GeSiB5 (Cm, monoclinic), temperature: 300 / Boltzmann equation in r2SCAN+rVV10 / mean lattice thermal conductivity in r2SCAN with dispersion forces at 300 K: 69.0 W/(m K) / lattice thermal conductivity in its worst direction at 300 K by the Boltzmann equation in r2SCAN: 61.42 W/(m K) / ratio of the best direction's lattice thermal conductivity to the worst's at 300 K by the Boltzmann equation in r2SCAN: 1.20 / mean width of the phonons, as a share of their frequency, at 300 K by the Boltzmann equation in r2SCAN: 0.36 % / share of the lattice thermal conductivity that is tunnelling between modes at 300 K by the Boltzmann equation in r2SCAN: 0.21 %
PdGa (P213) / r²SCAN / rms displacement along one axis at 0 K (Pd): 0.037 Å / rms displacement along one axis at 0 K (Ga): 0.043 Å
Ta5NbMo4 (P4/mmm, tetragonal) / r²SCAN / mean Bader basin volume (Ta): 16.1 Å³ / mean Bader basin volume (Nb): 17.1 Å³ / mean Bader basin volume (Mo): 17.9 Å³
NaAgGaF6 (P42nm, tetragonal) / r²SCAN / electrons per atom (filled shells, F 2p): 5.6 / band centre from the valence band top (filled shells, F 2p): -2.91 eV
CsMg4P3 (P4/mmm, tetragonal) / HSE06 / formation energy: -0.76 eV per atom
Ni3Bi2S2 (R-3m) / r²SCAN / volume: 18.0 Å³ per atom [measured: Ni3Bi2S2 (C2/m): volume 18.28 Å³/atom (diffraction)]
Na2PtC2 (P-3m1, trigonal) / r2SCAN + SOC (remark: The undoped crystal's own electrons and holes change the coefficient by 10 μV/K or more up to 10¹⁹ per cm³ at 300 K, up to 10²⁰ at 600 K and up to 10²⁰ at 900 K, and the second set's often at heavier doping and lower temperature too. Those values, of which some even have their sign reversed, hang on the gap, and on giving electrons and holes the same relaxation time. r2SCAN usually makes a gap too narrow. HSE06 gives these bands a gap of 0.62 eV) / undoped conductivity over relaxation time (300 K): 0.25 ×10¹⁸ per Ω m s / undoped conductivity over relaxation time (600 K): 3.1 ×10¹⁸ per Ω m s / undoped conductivity over relaxation time (900 K): 8.8 ×10¹⁸ per Ω m s
Sr3Eu3Mg2Si4O16 (P2/c, monoclinic) / r²SCAN / bulk modulus: 111 GPa
SmMgTl (P-62m, hexagonal) / r2SCAN + SOC (remark: The undoped crystal's own electrons and holes change the coefficient by 10 μV/K or more up to 10²⁰ per cm³ at 300 K, up to 10²⁰ at 600 K and up to 10²¹ at 900 K, and the second set's often at heavier doping and lower temperature too. Those values, of which some even have their sign reversed, hang on the overlap, and on giving electrons and holes the same relaxation time. r2SCAN can close a real gap. In the DFT code and without spin-orbit coupling, HSE06 gives these bands no gap) / undoped conductivity over relaxation time (a, 300 K): 12 ×10¹⁸ per Ω m s / undoped conductivity over relaxation time (a, 600 K): 14 ×10¹⁸ per Ω m s / undoped conductivity over relaxation time (a, 900 K): 17 ×10¹⁸ per Ω m s / undoped conductivity over relaxation time (c, 300 K): 37 ×10¹⁸ per Ω m s / undoped conductivity over relaxation time (c, 600 K): 41 ×10¹⁸ per Ω m s / undoped conductivity over relaxation time (c, 900 K): 50 ×10¹⁸ per Ω m s
Au7Zn (Fm-3m, cubic) / r²SCAN / states at the Fermi level per eV per atom of its element (Au 5d): 0.099 / states at the Fermi level per eV per atom of its element (Zn 3d): 0.003
AlAs3O9 (Cc) / r²SCAN (remark: signs depend on the cell's orientation) / second-harmonic coefficient (d32): -1.43 pm/V / second-harmonic coefficient (d11): -1.32 pm/V / second-harmonic coefficient (d33): 0.62 pm/V / second-harmonic coefficient (d31): 0.59 pm/V / second-harmonic coefficient (d13): 0.54 pm/V / second-harmonic coefficient (d12): 0.04 pm/V
ZnGa2SiO6 (P-6m2, hexagonal) / r2SCAN+D3(BJ) / volume: 10.3 Å³ per atom
BaAgGaF6 (P312, trigonal), electron transport / HSE06 + SOC / highest power factor over relaxation time (300 K): 3.2 ×10¹⁰ W/(m K² s) / highest power factor over relaxation time (600 K): 8.8 ×10¹⁰ W/(m K² s) / highest power factor over relaxation time (900 K): 16 ×10¹⁰ W/(m K² s)
KHo2CuSe4 (Cmcm, orthorhombic) / r2SCAN+rVV10 / bulk modulus: 53 GPa
(0001)-oriented A-type Sm2O3 surface, t_film = 17.3 Å / GGA-PBEsol / density of states within about 0.2 eV of the Fermi level: 2.547 states/eV per atom / spin polarisation near the Fermi level: 100 % / largest spin moment on one atom: 4.964 μB
Al3NPAs (Imm2), at 2.5 GPa / r2SCAN0 / calculated smallest direct gap: 2.197 eV